Compound, Space group, Case, Method, Remark, Result, measured
La₄SbSeS₂, P2/m, -, r2SCAN+rVV10, -, ⟨ε2^inter⟩ (800–2500 nm) 19, -
YB₂C₂, P4/mbm, -, DFT-r2SCAN, -, shear modulus μ 131 GPa; modulus of elasticity in tension 317 GPa, "shear modulus 87 GPa (polycrystal), Young's modulus 207 GPa (polycrystal)"
Cs₂SiAs₂, Ibam, -, r2SCAN+rVV10, -, mean Bader charge on cesium atoms 0.73 e; mean Bader charge on silicon atoms 1.06 e; mean Bader charge on arsenic atoms -1.26 e, -
Ba2BiTaO6, Pmm2, -3% uniaxial strain along [010], HSE06@PBE, -, calculated band gap 2.99 eV, "Ba2BiTaO6 (R-3): band gap 3.2 eV (film, 40 nm, optical absorption)"
GaCr(BO₃)₂, R-3, -, r2SCAN+U, without LO-TO splitting, highest-frequency Γ mode without LO–TO splitting 1257 1/cm, -
Y₂Sb(100), P4/nmm, 4.4 Å film, DFT-r2SCAN, doubtful, D(E) averaged from about 0.2 eV below to about 0.2 eV above EF 1.168 states/eV per atom, -
Mg₅Hf₃, P4/mmm, -, DFT-r2SCAN, -, volume-normalised absorption cross-section of a small spherical particle in water over 400–700 nm 13 μm²/μm³; volume-normalised absorption cross-section of a small spherical particle in water over 700–1350 nm 2.0 μm²/μm³, -
LaAu2GaAl, I-4m2, -, DFT-r2SCAN, -, average volume per atom 21.0 Å³ per atom, -
Cu2CdSnTe3Se, Cm, -, r2SCAN+rVV10, -, shear modulus μ 20.5 GPa; modulus of elasticity in tension 54.7 GPa; Poisson coefficient 0.33; theoretical density 6.02 g/cm^3; bulk modulus B 54.2 GPa; universal anisotropy factor AU 0.84, -
La2MgS4, Pnma, at 600 K, r2SCAN+rVV10, -, lattice thermal conductivity along the a axis within a single 100 nm grain 0.75 W m⁻¹ K⁻¹; phonon thermal conductivity in the b direction inside one 100 nm grain 1.3 W m⁻¹ K⁻¹; lattice contribution to the thermal conductivity along c within one grain of size 100 nm 0.99 W m⁻¹ K⁻¹, -
Sr₂TaO₃N, Cmcm, -, r2SCAN + spin-orbit coupling, -, "undoped electrical conductivity over relaxation time along the a axis at 900 K 2.2e-07 ×10¹⁸ per Ω m s; σb/τ (undoped, 900 K) 0.0027 ×10¹⁸ per Ω m s; intrinsic c-axis conductivity normalised by the relaxation time τ at 900 K 0.0053 ×10¹⁸ per Ω m s", -
ordered In₀.₅Al₀.₅Cl₃, C2, +1% uniaxial strain along [100], rev-vdW-DF2, -, average volume per atom 24.5 Å³ per atom, -